Calculations on tetragonal CaFe₂P₂ (#139) with DFT-PBEsol yield a V/N of 13.8 Å³ per atom. In the lab, it shows a volume of 14.84 Å³/atom (diffraction).
With r²SCAN+D4, we obtain for cubic BiRhS (#198) a hole effective mass in the heaviest direction of 0.43 m0, an energy separation between the highest and second-highest valence bands at the VBM k-point of 0.62 eV and a p-type N_v*K* of 11.6.
With r²SCAN+rVV10, we obtain for monoclinic CdCl (#12) (remark: without LO-TO splitting) a maximum zone-center phonon frequency (no LO-TO splitting) of 226 cm-1.
With r²SCAN+rVV10, we obtain for orthorhombic Rb₂GdCl₅ (#63) (remark: the crystal is unstable) a hydrolysis energy (forming HCl) of 0.10 eV per H₂O.
Calculations on rhombohedral NiRuF₆ (#148) with r²SCAN+rVV10 yield a ρ_calc of 4.91 g cm⁻³, a formation energy ΔE_cp relative to the most competing phases of -40 meV per atom and a cohesive energy of 4.23 eV/atom.
Calculations on RbB2F7 (C2/c) with DFT-HSE06 yield a calculated direct gap E_g^dir of 10.53 eV.
Calculations on half-Heusler HfPtSn with DFT-r2SCAN yield a bulk modulus K of 153 GPa.
With DFT-HSE06, we obtain for tetragonal NaOH (#99) a calculated energy gap of 4.59 eV.
Calculations on orthorhombic TaVMn (#38) (double counting: fixed, kelvin: 600) with PBEsol+DMFT at 600 K with a fixed double counting, paramagnetic yield an energy gap from paramagnetic DMFT of 0.0 eV, a correlation-induced mass enhancement calculated with DMFT of 1.6, a Sommerfeld constant per formula unit calculated within DMFT of 16.6 mJ/(mol K²), a largest long-time local moment (z component, paramagnetic DMFT) of 0.9 Bohr magnetons and a maximum instantaneous local moment along a single axis (DMFT) of 2.22 Bohr magnetons.
With DFT-r2SCAN, we obtain for rhombohedral Rb₂Pt₃Tl₅(0001) surface (#166) a vacuum work function of 1.24 eV.
Calculations on Ba2RhIrN2 (I4/mmm) with r²SCAN+rVV10 yield a ρ_calc of 7.82 g cm⁻³, a formation energy ΔE_cp relative to the most competing phases of -56 meV per atom and a cohesive energy of 5.27 eV/atom.
Calculations on tetragonal Pd₂CuGa (#139) with DFT-r2SCAN yield a magnetization M of 0.00 μB per atom.
Calculations on cubic YPd₂Sn (#225) with PET-OMAD-S (machine-learned potential) yield a G_H of 27.09 GPa, a Young's modulus E in the Hill approximation of 75.37 GPa, an elastic tensor component C11 of 142.7 GPa, an elastic tensor component C12 of 101.8 GPa, an elastic tensor component C44 of 32.73 GPa and a Poisson's ratio (Voigt–Reuss–Hill average) of 0.391.
Calculations on cubic LiYAu₂ (#225) with DFT-r2SCAN yield a width of the spectral range with hyperbolic behavior of 0.00 eV, a chroma C* of 16, a L* of 80, a color coordinate a* of -7, a b* value of 14 and a plasma energy (minimum over polarisation directions) of 6.47 eV.
With DFT-PBEsol, we obtain for rocksalt LaP (#225) a bulk modulus K of 78 GPa. In experiments on it, the bulk modulus is 67 GPa.
Calculations on orthorhombic Cd₃AsI₃ (#38) with DFT-HSE06 yield a calculated direct gap E_g^dir of 1.65 eV.
With DFT-HSE06, we obtain for an isolated sheet of GaSe a calculated E_g^dir of 3.049 eV.
Calculations on ThGe2N4 (I-4) with DFT-r2SCAN yield a calculated energy gap of 3.15 eV.
Calculations on cubic Cu₃P (#221) with DFT-r2SCAN yield a formation energy from the elements of 0.26 eV/atom. In the lab, Cu3P (P63cm) shows a formation enthalpy of -0.3946 eV/atom (298 K).
With PBEsol+D3(BJ), we obtain for Al4PAs3 (Pmm2) (-2.4% biaxial strain in the (001) plane) an energy difference ΔE with respect to the unstrained lattice of 9.213 meV per atom and an average of the two in-plane principal stresses (tension taken as positive) of -2.912 GPa.
Calculations on defect chalcopyrite CdGa₂Se₄ with r²SCAN+D4 yield a magnetization M of 0.00 μB per atom.
Calculations on tetragonal PtMoTe (#129) with r²SCAN+rVV10 yield a magnetization M of 0.00 μB per atom.
With DFT-r2SCAN, we obtain for tetragonal Ba₂AgWO₆ (#87) a calculated energy gap of 0.07 eV.
Calculations on marcasite-type OsP₂ (+2% uniaxial strain along [100], other dimensions held) with DFT-PBEsol (remark: doubtful) yield a low-frequency dielectric constant of 31.0.
Calculations on monoclinic La₄PaCoRu (#9) with DFT-r2SCAN yield a ρ_calc of 7.96 g cm⁻³, a formation energy ΔE_cp relative to the most competing phases of -7 meV per atom, a cohesive energy of 4.97 eV/atom and an electronic density of states at the Fermi level N(E_F) of 0.93 per eV per atom.
Calculations on Rb3K5S4 (P-43m) with DFT-r2SCAN yield a ρ_calc of 2.24 g cm⁻³, a formation energy ΔE_cp relative to the most competing phases of 15 meV per atom and a cohesive energy of 2.76 eV/atom.
With DFT-PBE, we obtain for hexagonal Tl₃TaS₄ (#173) a ρ_calc of 4.91 g cm⁻³, a formation energy ΔE_cp relative to the most competing phases of 4 meV per atom and a cohesive energy of 4.01 eV/atom.
Calculations on orthorhombic Ga₂AlNP₂ (#44) with DFT-r2SCAN yield a V/N of 16.9 Å³ per atom.
With r²SCAN with independent particles and r²SCAN's gap, we obtain for trigonal BaGaSiH (#156) a high-frequency dielectric constant ε_∞ in the independent-particle approximation of 13.93 and a polarization-dependent absorption edge shift of 0.00 eV.
With DFT-r2SCAN, we obtain for Lu2Ge2O7 (P41212) a formation energy from the elements of -2.82 eV/atom.
Calculations on orthorhombic CsCuSe (#63) with DFT-r2SCAN yield a ρ_calc of 4.39 g cm⁻³, a formation energy ΔE_cp relative to the most competing phases of 65 meV per atom and a cohesive energy of 3.16 eV/atom.
With r²SCAN+U, we obtain for FeSiO3 (C2/c) a largest atom-resolved magnetic moment of 3.51 Bohr magnetons, a magnetization of 0.00 T and an energy by which FM order is favored over the best competing order of -1 meV per magnetic atom.